| formula | symmetry | case | measured | theory | result |
|---|---|---|---|---|---|
| r-boron nitride | - | pressure: 1.5 GPa | BN (cubic (zincblende), F-43m) at ambient pressure: refractive index = 2.117 (at 589 nm, 300 K); BN (hexagonal, P63/mmc) at ambient pressure: exciton binding energy = 130 meV | HSE06+BSE | electron–hole binding energy of the lowest direct excitonic state 0.801 eV; optical gap (lowest bright exciton) 5.245 eV; 589 nm refractive index with excitonic contributions included 2.222 |
| Pt<sub>2</sub>SSe<sub>2</sub>Te | P2<sub>1</sub> | two-dimensional (2D) nanosheet, 1 layer thick | - | HSE06+BSE | electron–hole binding energy of the lowest direct excitonic state 0.779 eV; optical gap (lowest bright exciton) 1.844 eV |
| CsRb<sub>2</sub>CdF<sub>5</sub> | Immm | (100)-plane biaxial strain: -2.25% | - | HSE06+BSE | electron–hole binding energy of the lowest direct excitonic state 1.281 eV; 589 nm refractive index with excitonic contributions included 1.557 |
| HfTi<sub>2</sub>GeO<sub>8</sub> | Cmmm | - | - | HSE06+BSE | electron–hole binding energy of the lowest direct excitonic state 0.500 eV; 589 nm refractive index with excitonic contributions included 2.365 |
| monoclinic magnesium tungstate | - | (001)-plane biaxial strain: +2% | unstrained MgWO4 (P2/c): refractive index = 2.0478 (at 633 nm, middle principal value, prism coupler) | HSE06+BSE | electron–hole binding energy of the lowest direct excitonic state 1.039 eV; optical gap (lowest bright exciton) 4.075 eV; 589 nm refractive index with excitonic contributions included 2.174 |
| AgTlGeF<sub>6</sub> | P312 | (0001)-plane biaxial strain: -1.5% | - | HSE06+BSE | electron–hole binding energy of the lowest direct excitonic state 2.331 eV; 589 nm refractive index with excitonic contributions included 1.656 |
| antimony trifluoride (SbF<sub>3</sub>) | Cmcm | - | SbF3 (Ama2): refractive index = 1.587 (powder, at 589 nm, least principal value, grain immersion in white light) | G0W0+BSE | electron–hole binding energy of the lowest direct excitonic state 0.785 eV; optical gap (lowest bright exciton) 5.917 eV; 589 nm refractive index with excitonic contributions included 1.809 |
| GaBF<sub>4</sub> | I-42m | - | - | HSE06+BSE | electron–hole binding energy of the lowest direct excitonic state 1.405 eV; optical gap (lowest bright exciton) 4.931 eV; 589 nm refractive index with excitonic contributions included 1.675 |
| NaNbO3 | Pm-3m | - | - | HSE06+BSE | electron–hole binding energy of the lowest direct excitonic state 0.399 eV; 589 nm refractive index with excitonic contributions included 2.462 |
| argon (Ar) | Fm-3m | pressure: 2 GPa | Ar (Fm-3m) at ambient pressure: exciton binding = 2.06 eV (by optical transmission); Ar (solid, Fm-3m) at ambient pressure: refractive index = 1.29 (at 488 nm, 60 K) | HSE06+BSE | electron–hole binding energy of the lowest direct excitonic state 1.798 eV; optical gap (lowest bright exciton) 8.803 eV; 589 nm refractive index with excitonic contributions included 1.508 |
| barium peroxide (BaO<sub>2</sub>) | Immm | - | - | HSE06+BSE | electron–hole binding energy of the lowest direct excitonic state 1.651 eV; optical gap (lowest bright exciton) 2.388 eV |
| NaSr2CsCl6 | R3 | - | - | HSE06+BSE | electron–hole binding energy of the lowest direct excitonic state 0.881 eV; 589 nm refractive index with excitonic contributions included 1.725 |
| CsScMnBr6 | P312 | - | - | HSE06+BSE | electron–hole binding energy of the lowest direct excitonic state 1.419 eV; optical gap (lowest bright exciton) 3.018 eV; 589 nm refractive index with excitonic contributions included 1.871 |